Calculated properties

* InGaAl4P6 [P3m1]: PET-MAD-S 1.6 (machine-learned potential) bulk modulus 78 GPa
* NaH3N2C2O3 [P21/m], F substituting for O (site 1 of 3), 1 in 12: TASK net spin moment of the cell 0.998 μB, largest spin moment on one atom 0.499 μB
* MgCd2HgSe4 [I-42m]: HSE06 calculated widest gap near the Fermi level 1.647 eV, calculated gap between filled and empty levels 1.647 eV
* PbInBr2Cl [Cmcm]: r2SCAN+rVV10 field gradient Vzz (Pb) 8.70 ×10²¹ V/m², field gradient's asymmetry (Pb) 0.38, field gradient Vzz (In) 0.63 ×10²¹ V/m², field gradient's asymmetry (In) 0.60, quadrupole coupling size (In) 11.8 MHz, highest NQR line (In) 1.91 MHz
* LaGaTiO5 [C2/c], conduction-band electrons: r2SCAN + SOC Seebeck coefficient at 900 K (doping 1e+18 per cm³) -825 μV/K, Seebeck coefficient at 900 K (doping 1e+19 per cm³) -627 μV/K, Seebeck coefficient at 900 K (doping 1e+20 per cm³) -430 μV/K, Seebeck coefficient at 900 K (doping 1e+21 per cm³) -239 μV/K
* SrAsP2 [C2/m]: r²SCAN plasma frequency 0.43 eV, rms Fermi velocity 2.82 ×10⁵ m/s, resistivity times mean free path 861 ×10⁻¹⁶ Ω m², lowest plasma frequency 0.31 eV, highest plasma frequency 0.52 eV, resistivity times mean free path along best axis 537 ×10⁻¹⁶ Ω m²
* CuAl3P2Se2 [P-4m2], absolute temperature 300 K: r²SCAN cubic forces at classical thermal displacements percent of harmonic 18, four phonon percent of heat carrying phonons scattering 13, tunnelling percent of conductivity 1
* SrAg(CO3)2 [C2/c]: r²SCAN electrons per atom (filled shells, Ag 4d) 9.6, band centre from the valence band top (filled shells, Ag 4d) -2.43 eV, electrons per atom (filled shells, C 2p) 1.4, band centre from the valence band top (filled shells, C 2p) -6.23 eV, electrons per atom (filled shells, O 2p) 4.8, band centre from the valence band top (filled shells, O 2p) -3.43 eV
* melt-quenched amorphous Hf0.51La0.29Sc0.2O0.7N0.7: r2SCAN+rVV10 (remark: a learned potential made the glass) density 7.70 g/cm³
* ordered Cd0.5Zn0.5Te [P-4m2], vacant Te site: HSE06 transition level above valence band (+2/0) 0.75 eV, transition level below conduction band (+2/0) 1.07 eV, transition level above valence band (0/-2) 1.75 eV, transition level below conduction band (0/-2) 0.07 eV
* Cs2PbGeCl6 [Fm-3m]: r2SCAN+rVV10 distance to the next valence band 2.63 eV
* Cd3BeTe4 [P-43m]: AMSET without the carriers' screening of phonons (r2SCAN's bands fitted to HSE06's, with spin-orbit coupling) mobility with 10¹⁹ electrons per cm³ at 600 K by AMSET 126 cm²/(V s)
* AuGeTe [Pmn21]: r2SCAN+rVV10 permittivity at 633 nm (ε1) 13, permittivity at 633 nm (ε2) 23
* K2Mo2O7 [P-1]: r2SCANh volume 15.9 Å³ per atom; vs measured: volume = 15.79 Å³/atom (diffraction)
* Mn2V3O8 [Pca21]: r2SCAN+U+rVV10 shear modulus 46 GPa, Young's modulus 126 GPa
* Au3SnP7 [P21/m], Se at the P position, defect at 4f (0.28, 0.09, 0.2), synthesis conditions under which it forms most readily: r2SCAN with HSE06 band edges formation energy with Fermi level at valence band top (charge +1) 1.26 eV, formation energy with Fermi level at valence band top (charge 0) 1.72 eV, formation energy with Fermi level at valence band top (charge -1) 2.76 eV
* melt-quenched amorphous C11H28N28Si33 (2.725 g/cm3): r2SCAN+rVV10 (remark: a learned potential made the glass) pressure 6.0 GPa
* Ag3RuI2Cl6 [C2/m]: r2SCAN+rVV10 sizes of spin moments (with spin-orbit coupling, Ru) 1.19 μB
* YRe4Si2 [P42/mnm], Pb at the Si position, substitution level 1/8: r²SCAN lattice constant a 7.413 Å, lattice constant c 4.172 Å, mean distance from the doped site to its 6 nearest neighbours 2.696 Å, change in volume per atom 2.614 %
* Pd4Te [P-421c]: r²SCAN field gradient Vzz (Pd) 5.31 ×10²¹ V/m², field gradient's asymmetry (Pd) 0.40, quadrupole coupling size (Pd) 84.8 MHz, highest NQR line (Pd) 24.7 MHz, field gradient Vzz (Te) 1.16 ×10²¹ V/m², field gradient's asymmetry (Te) 0.00
* Ba3Ag2Sn9 [Immm]: r²SCAN electrons per atom (filled shells, Sn 5p) 2.9, band centre from the Fermi level (filled shells, Sn 5p) -2.91 eV
* half-Heusler GdNiBi: r²SCAN energy above hull 4 meV/atom, cohesive energy 4.37 eV/atom, density 10.32 g/cm³, formation energy with spin-orbit coupling -0.689 eV/atom
* ZrRuIrIn [F-43m]: r2SCAN+rVV10 calculated band gap 0.00 eV
* AgCdInSe3 [Cm], conduction-band electrons: HSE06 + SOC Seebeck coefficient at 300 K (doping 1e+18 per cm³) -202 μV/K, Seebeck coefficient at 300 K (doping 1e+19 per cm³) -68 μV/K